DFT results

r2SCAN meta-GGA predicts that rhombohedral intermetallic CaY2Au4Zn (space group #166) has an energy above hull of 88 meV/atom, a cohesive energy of 3.94 eV/atom, a states at Fermi level of 0.48 per eV per atom, an unenhanced Sommerfeld coefficient of 9.12 mJ/(mol K²), a density of 10.44 g/cm³ and a formation energy with spin-orbit coupling of -0.766 eV/atom.
r2SCAN meta-GGA predicts that orthorhombic intermetallic La8MgNi2Al (space group #44) has an energy above hull of 16 meV/atom, a cohesive energy of 4.05 eV/atom, a states at Fermi level of 1.11 per eV per atom, an unenhanced Sommerfeld coefficient of 31.4 mJ/(mol K²) and a density of 6.01 g/cm³.
PBEsol+DMFT predicts that the (0 0 1) surface of tetragonal nickel germanide (NiGe) (space group #129) (4.8 Å thick film) has an electronic heat capacity coefficient γ of 1.422 mJ/(mol K²).
In the lab, FeSi (cubic B20, P213) shows a band gap of 0.07 eV (single crystal, 10 K, infrared reflectivity with Kramers-Kronig analysis). In the lab, FeSi (cubic, P213) shows a Sommerfeld coefficient of 5.1 mJ/(mol K²) (linear term below 0.1 K, from defect-induced carriers). PBEsol+DMFT at 600 K with a fixed double counting, paramagnetic predicts that monoclinic iron monosilicide (FeSi) (space group #14) (double counting: fixed, bands: pbesol, kelvin: 600) has a paramagnet's gap by DMFT of 0.0 eV, a mass enhancement by DMFT of 1.70, an electronic heat capacity coefficient γ by DMFT, per formula unit of 11.3 mJ/(mol K²), a paramagnet's largest lasting local moment along one axis by DMFT of 0.50 μB and a largest instantaneous local moment along one axis by DMFT of 1.70 μB.